First-principles data

When Y2CoTi2N5 in Cm is calculated with r²SCAN, the formation energy is -1.55 eV atom⁻¹. When In6Ag2Ga in P-3m1 is calculated with HSE (remark: doubtful: it includes the strain energy of another functional's geometry), the formation energy is 0.04 eV atom⁻¹. We ran r2SCAN+rVV10 on thallium tetrachlorozincate in P21/m and found that its formation energy is -1.33 eV atom⁻¹. When CsRbN3I in P4212 is calculated with GGA-PBEsol, the formation energy is -0.70 eV atom⁻¹. When MgCdIn4Se8 in R3m is calculated with r2SCAN+rVV10, the formation energy is -0.80 eV atom⁻¹. We ran r²SCAN on Mn2NiP in I-4 and found that its formation energy is -0.47 eV atom⁻¹. We ran GGA-PBEsol on Ga2CO in R-3m and found that its formation energy is -0.41 eV atom⁻¹. When CdZnSeS in P3m1 is calculated with r²SCAN, the formation energy is -0.83 eV atom⁻¹. When Rh2InP2 in I4/mmm is calculated with r2SCAN+rVV10, the formation energy is -0.45 eV atom⁻¹. We ran MACE-MPA-0 (machine-learned potential) on Ga2Al3P3As2 in R3m and found that its formation energy is -0.50 eV atom⁻¹. When Y2MgIrO6 in R3 is calculated with r²SCAN, the formation energy is -2.73 eV atom⁻¹. When RhGa3 in P42/mnm is calculated with revPBE+D3, the formation energy is -0.39 eV atom⁻¹. When it is measured, the formation enthalpy is -179.6 kJ/mol, or -0.4654 eV/atom (powder, high-temperature direct synthesis calorimetry). We ran r²SCAN on ZnBeO2 in Pna21 and found that its formation energy is -2.28 eV atom⁻¹. When FeNi4Al6 in Immm is calculated with r²SCAN, the formation energy is -0.54 eV atom⁻¹. When manganese mononitride in I4/mmm is calculated with LDA (remark: doubtful: it includes the strain energy of another functional's geometry), the formation energy is -0.37 eV atom⁻¹. We ran r²SCAN on Ni4BeSi in P4mm and found that its formation energy is -0.37 eV atom⁻¹.